Calculated properties

W₂La₃N₆ (I4/mmm), neutral B at an interstitial site (Bᵢ), supercell of 33 atoms by r2SCAN+SOC → DOS near EF (about ±0.4 eV) 0.252 states/eV per atom
VNbO₄ (P2₁/c) by r2SCAN+U → bulk-to-shear modulus ratio 2.15, longitudinal acoustic velocity 8.27 km/s, transverse wave speed cT 4.43 km/s, vm 4.95 km/s, Debye temperature TD 660 K, glass limit of κ_lat 1.9 W/m-K
BAs (100) deposited on YN (100), coincidence cell 2 by r2SCAN+rVV10 → ideal work of separation 2.09 J m⁻², shortest interfacial contact distance 1.42 Å, interface dipole Δ 2.04 eV
Ni₆WNb (Pmm2) by r²SCAN → Nb-4d N(EF) per eV per Nb atom 0.48, W-5d N(EF) per eV per W atom 0.85, Ni-3d N(EF) per eV per Ni atom 0.44
NiGdKO₃ (Cmcm) by r2SCAN+U shifted to the HSE06 gap → RI at 589 nm (along a) 1.92, index of refraction for b-polarized light (589 nm) 1.78, refractive index n in the crystallographic c direction at λ = 589 nm 1.97
lammerite (Cu3(AsO4)2) (P21/c) by r2SCAN shifted to the HSE06 gap → n(589 nm) at 43° from c 1.88, index of refraction for b-polarized light (589 nm) 2.08, n (λ = 589 nm, E at 23° to a) 2.08; vs lab value: refractive index 1.9 (lammerite, at 589 nm)
Y2AuGe (P21/m) by r²SCAN → imaginary dielectric function ε2 (interband only) at 3 eV 8.8, imaginary dielectric function ε2 (interband only) at 5 eV 9.1
SrCrF6 (R-3m) by WC → average volume per atom 12 Å³/atom; vs lab value: volume 12.52 Å³/atom (diffraction)
Cu₂Bi₄LaSr₃O₁₂ (P1) by r2SCAN+rVV10 → absolute local spin moment on Cu including SOC 0.48 μB
YScSb2 (R-3m) by r2SCAN+rVV10 → imaginary dielectric function ε2 (interband only) at 3 eV 13, imaginary dielectric function ε2 (interband only) at 5 eV 8.6
gamma′-Co₃Ti by WC → DOS near EF (about ±0.2 eV) 1.119 states/eV per atom, Fermi-surface average of vF 2.409 10⁵ m/s, spin polarization near the Fermi level -77.29 %, largest local magnetic moment (spin contribution) 1.115 μB
C₂₀H₁₈CdN₈O₁₀ (P-1) by r2SCAN+rVV10 shifted to the HSE06 gap → index of refraction at 589 nm along a principal axis tilted 40° from b 1.50, n(589 nm) at 31° from c 1.92, n (λ = 589 nm, E at 29° to a) 2.37
CsPH (P1) by HSE → theoretical band-gap energy 2.7 eV
Zn2Si (Fm-3m), +1% biaxial strain in the (001) plane by r²SCAN → lowest ω_opt(Γ) (< 0 if imaginary) 130.7 cm^-1
RhPtP (F-43m) by r²SCAN → average volume per atom 15 Å³/atom
double perovskite RuTmSr₂O₆ by r²SCAN → Curie–Weiss temperature excluding 4f moments -225 K
Sb₄As₃ (R-3m) by G0W0 from r2SCAN → G0W0 quasiparticle lifetime of electrons 2 eV above the Fermi level 14.6 fs, G0W0 electron inelastic mean free path at 2 eV 10.9 nm, G0W0 electron inelastic mean free path at 5 eV 1.55 nm, quasihole lifetime at 2 eV from one-shot GW 20.9 fs, G0W0 hole inelastic mean free path at 2 eV 15.2 nm
CoPt (101) deposited on La₂SiO₅ (010) by r2SCAN+rVV10 → shortest interfacial contact distance 1.95 Å, interface dipole Δ 1.46 eV
GaPt₂CaGe (P4/nmm) by r²SCAN → average volume of calcium atoms by Bader partitioning 13.4 Å^3, average volume of platinum atoms by Bader partitioning 24.5 Å^3, average volume of gallium atoms by Bader partitioning 14.6 Å^3, average volume of germanium atoms by Bader partitioning 16.1 Å^3
YAl3I12 (R3c) by HSE → theoretical band-gap energy 2.6 eV
ThCs₂Br₅I (I4mm) by r2SCAN+rVV10 (remark: doubtful) → directional harmonic mean hole mass ⟨1/mh*⟩⁻¹ 1.272 m0
Co₄RhNb (F-43m) by PET-OMat-S (machine-learned potential) → E_form -0.1 eV/atom
Y3CuPd3Ga4 (Imm2) by GGA-PBEsol → E_form -0.8 eV/atom
BiTiRuO6 (P312) by r²SCAN → theoretical density 6.63 g/cm³, ΔE vs. competing phases -3 meV per atom, E_coh per atom 5.27 eV/atom
ordered Ge₂.₅Si₀.₅N₄ (R-3m) by HSE → theoretical minimum direct band gap 3.492 eV
InRh₃V₂ (P4/mmm) by r²SCAN → magnetic moment per atom 0.0 μB per atom
Ba2Bi2O2S3 (C2/m) by r2SCAN+rVV10 → band gap pressure coefficient -23.7 meV/GPa, theoretical band-gap deformation potential dE_g/d ln V 1.09 eV, theoretical rate of change of the minimum vertical gap with the natural logarithm of volume 0.10 eV, bulk modulus 46.1 GPa
Hf₆CN₂ (P-31m) by GGA-PBEsol → bulk modulus B 171 GPa
MgCuAs₂O₇ (P2₁/c), T/K = 300 by r²SCAN → lattice thermal conductivity 2.4 W/m-K, phonon thermal conductivity of the isotopically pure crystal 2.4 W/m-K, lattice thermal conductivity at a crystallite size of 100 nm 2.0 W/m-K, lattice component of thermal diffusivity 0.96 mm²/s, CV per unit volume 2.51 MJ/(m³ K), specific-heat-weighted anharmonic phonon linewidth in percent of frequency 3.7
Sc₃P₂Bi (P6₃/mmc) by r²SCAN → DOS near EF (about ±0.4 eV) 0.361 states/eV per atom
Rb5AgAs2 (P63/mmc) by r2SCAN+rVV10 → distance to the convex hull 6 meV per atom, E_coh per atom 2.12 eV/atom, theoretical density 3.74 g/cm³
Sn₅Y₈P (I-4) by r²SCAN → total ms (with SOC) 0.79 μB per formula unit